DFT results

1. monoclinic GdPtF7 (P2_1/c, No. 14): DFT (r2SCAN) Gd 5d orbital occupancy per atom 0.9, barycentre of the filled part of the Gd 5d band referenced to the valence band edge Ev -3.91 eV, Gd 4f orbital occupancy per atom 7.0, barycentre of the filled part of the Gd 4f band referenced to the valence band edge Ev -2.27 eV, Pt 5d orbital occupancy per atom 7.3, barycentre of the filled part of the Pt 5d band referenced to the valence band edge Ev -3.19 eV
2. monoclinic SrCa2VCl8 (P2/m, No. 10): hybrid DFT (HSE06) maximum absolute local magnetic moment on V (atomic-sphere integration) 2.53 μB
3. orthorhombic CoIn2 (Fddd, No. 70), at 5 GPa: r2SCAN+rVV10 density of states within about 0.4 eV of the Fermi energy 0.828 states/eV per atom
4. monoclinic SrGe3S4 (Pm, No. 6): DFT (r2SCAN) stiffness coefficient c11 56.6 GPa, stiffness coefficient c12 37.5 GPa, stiffness coefficient c13 19.8 GPa, stiffness coefficient c22 85.7 GPa, stiffness coefficient c23 17.0 GPa, stiffness coefficient c33 76.9 GPa
5. tetragonal NiCu4Au3 (I4/mmm, No. 139): DFT (r2SCAN) ε2^inter(3 eV) 8.3, ε2^inter(5 eV) 5.1
6. orthorhombic La4AsTe3 (Cmmm, No. 65): DFT (r2SCAN) E_f -1.9 eV per atom
7. monoclinic Ca2MnAl2Si3O13 (P2_1/m, No. 11): hybrid DFT (HSE06) maximum absolute local magnetic moment on Mn (atomic-sphere integration) 2.60 μB
8. Cd(CH4N2S)2(SCN)2 (P-1): r2SCAN+rVV10 stiffness coefficient c45 -4.7 GPa, stiffness coefficient c46 2.2 GPa, stiffness coefficient c56 0.1 GPa
9. film of Cd(0001) on YTaO4(−111): r2SCAN+rVV10 with HSE06 band edges φBn 1.47 eV
10. trigonal AcBeGeH (P3m1, No. 156): hybrid DFT (HSE06) calculated lowest direct bandgap 1.61 eV, calculated E_gap with SO coupling 0.85 eV, calculated smallest direct gap including spin–orbit coupling (SOC) 1.47 eV
11. tetragonal Sr2ZnGa4Ge3 (P-4m2, No. 115): DFT (r2SCAN) bulk modulus 58 GPa
12. trigonal InGa5AsSb5 (P3m1, No. 156), -1.2% uniaxial strain along [0001]: PET-OMat-S (machine-learned potential) average volume per atom 30 Å³/atom
13. monoclinic KCu2ICl2 (P2_1/m, No. 11): r2SCAN+rVV10 shifted to the HSE06 gap photon energy at which the direct absorption coefficient reaches 1 μm⁻¹ 3.80 eV, calculated excess of the optical onset over the energy gap 0.28 eV, photon energy at which the direct absorption coefficient reaches 10 μm⁻¹ 4.33 eV, α_dir(589 nm) 0.00 per μm, theoretical maximum power conversion efficiency of a 0.5 μm thick solar cell from direct absorption 0.5 %
14. tetragonal BiAl2S4 (P4/nnc, No. 126), fluorine-on-sulfur substitution: r2SCAN with HSE06 band edges 300 K emission peak width (FWHM) for capture of a VBM hole by the 0 charge state 0.53 eV
15. monoclinic Bi6TiO8(PO4)2 (C2, No. 5): DFT (r2SCAN) stiffness coefficient c44 35.5 GPa, stiffness coefficient c55 41.7 GPa, stiffness coefficient c66 25.7 GPa, stiffness coefficient c15 13.6 GPa, stiffness coefficient c25 3.4 GPa, stiffness coefficient c35 12.0 GPa
16. Pd2Si(0001) [P-62m] deposited on BN(0001) [P6_3/mmc]: r2SCAN+rVV10 with HSE06 band edges (remark: this method failed a lab check: a barrier's change between two metals on one substrate) φBn 2.49 eV, φBp 3.02 eV
17. orthorhombic Sc2Fe2Al (Immm, No. 71): DFT (r2SCAN) (remark: doubtful) softest optical mode frequency at q = 0 (negative if unstable) 142.2 cm⁻¹
18. tetragonal CaPd2P2 (I4/mmm, No. 139): DFT (r2SCAN) N_3d(EF) of Ca in states/(eV·Ca atom) 0.21, N_4d(EF) of Pd in states/(eV·Pd atom) 0.32, N_3p(EF) of P in states/(eV·P atom) 0.34
19. rhombohedral Fr2Cu3SnF12 (R-3m, No. 166): hybrid DFT (HSE06) calculated band gap 4.7 eV
20. tetragonal Pd9Ag2Au (P4/mmm, No. 123): DFT (r2SCAN) ρλ product along the least favorable axis 8.01 ×10⁻¹⁶ Ω m², current spin polarization 6 %
21. ZnMoO4 (I41/a): AM05 calculated band gap 1.7 eV; vs measured: ZnMoO4 (wolframite, P2/c): band gap = 3.22 eV
22. triclinic potassium hexafluorocuprate(III) (P-1, No. 2): DFT (r2SCAN) E_hull 0.0 meV atom⁻¹, cohesive energy 3.74 eV per atom, crystallographic density Dx 3.07 g/cm3
23. triclinic Mg2ScCl6 (P-1, No. 2): r2SCAN+rVV10 E_hull 25 meV atom⁻¹, cohesive energy 3.97 eV per atom, crystallographic density Dx 2.50 g/cm3
24. orthorhombic AgPtScO4 (Imma, No. 74): DFT (r2SCAN) calculated lowest direct bandgap 1.32 eV, calculated E_gap with SO coupling 1.34 eV
25. cubic barium aluminum niobate (Fm-3m, No. 225), niobium vacancy: r2SCAN with HSE06 band edges spectral width of the emission at T = 300 K (e⁻ capture, initial q = -4) 0.48 eV
26. tetragonal SrTe2 (I4/mcm, No. 140): DFT (r2SCAN) crystallographic density Dx 5.39 g/cm3, cohesive energy 3.45 eV per atom
27. tetragonal ordered CaPd2Ge1.5Si0.5 (P-4m2, No. 115): DFT (r2SCAN) principal component of the electric field gradient at the calcium site 0.63 ×10²¹ V/m², Ca quadrupolar asymmetry parameter ηQ 0.27, magnitude of the Ca quadrupole coupling constant 0.619 MHz, highest nuclear quadrupole resonance frequency of calcium 0.132 MHz, principal component of the electric field gradient at the silicon site -3.60 ×10²¹ V/m², Si quadrupolar asymmetry parameter ηQ 0.00
28. monoclinic silver arsenate (C2/c, No. 15): hybrid DFT (HSE06) calculated lowest direct bandgap 1.80 eV, calculated E_gap with SO coupling 1.29 eV; vs measured: Ag3AsO4 (P-43n): optical gap = 1.55 eV (from a Tauc plot for direct transitions, at an unstated temperature, by diffuse reflectance, on a powder), band gap = 1.55 eV (powder, diffuse reflectance)
29. MgV5O12 (P1): r2SCAN+U (remark: without scattering by spins) a-axis lattice thermal conductivity κ_lat at 300 K (r2SCAN+U, phonon BTE) 2.69 W/(m K), lattice thermal conductivity along the b axis at 300 K (BTE, r2SCAN+U) 2.02 W/(m K), κL along c at 300 K (r2SCAN+U, phonon BTE) 2.07 W/(m K), lattice thermal conductivity along the most conductive direction at 300 K (BTE, r2SCAN+U) 2.75 W/(m K), directionally averaged isotopically pure lattice thermal conductivity κ_lat at 300 K from the Boltzmann transport equation with r²SCAN+U 2.20 W/(m K)
30. C14H10Br2CuN4 (P21/c): r2SCAN+rVV10 linear pressure coefficient of Eg -21.6 meV/GPa, calculated hydrostatic deformation potential of the gap (dE_g/dlnV) 0.30 eV, calculated volume deformation potential of the minimum direct band gap 0.21 eV, B 14.1 GPa
31. tetragonal MgTi2Au3 (P4/mmm, No. 123): hybrid DFT (HSE06) softest optical mode frequency at q = 0 (negative if unstable) 57.88 cm⁻¹
32. hexagonal Mg4MnB10 (P6/mmm, No. 191): DFT (r2SCAN) (remark: metallic, and in good metals electrons carry most of the heat) bulk/shear modulus ratio 1.24, speed of sound (longitudinal) 10.3 km s⁻¹, transverse elastic wave velocity vt 6.41 km s⁻¹, Debye sound velocity vD 7.07 km s⁻¹, ΘD 1003 K, κph,min 2.9 W/(m K)